Simulation summary

Compound & Space group & Method & Volume [Å³/atom] & expt. \\
\hline
ScSbTe$_{2}$I$_{2}$ & C2/m, No. 12 & r²SCAN+D4 & 37 & - \\
Sr2PtGa3 & Fmmm & r2SCAN & 25 & - \\
GaZn$_{3}$Pd$_{4}$Ba$_{2}$ & P$\bar{4}$m2, No. 115 & r2SCAN & 21 & - \\
In$_{2}$Ca$_{3}$As$_{4}$ & C2/m, No. 12 & PBEsol & 27 & - \\
Mg$_{5}$Rb$_{2}$Sb$_{4}$ & Cmcm, No. 63 & r²SCAN+rVV10 & 30 & - \\
PbCa$_{3}$Br$_{6}$Cl$_{2}$ & C2/m, No. 12 & r²SCAN+rVV10 & 32 & - \\
Al$_{3}$Ga$_{2}$InAs$_{6}$ & Pmm2, No. 25 & r2SCAN & 24 & - \\
In$_{2}$Eu$_{3}$P$_{4}$ & Pnnm, No. 58 & HSE06 & 26 & volume 25.59 Å³/atom (90 K, diffraction) \\
AgCs$_{2}$Cl$_{7}$ & I4/mmm, No. 139 & PET-OMat-S (machine-learned potential) & 33 & - \\
C$_{15}$H$_{13}$ClO$_{4}$ & P$\bar{1}$, No. 2 & r²SCAN+rVV10 & 9 & - \\
Sn$_{2}$Rh$_{2}$Ba & P2$_{1}$/c, No. 14 & r2SCAN & 26 & - \\
Rb$_{6}$Cl$_{2}$IBr$_{3}$ & C2, No. 5 & r2SCAN & 41 & - \\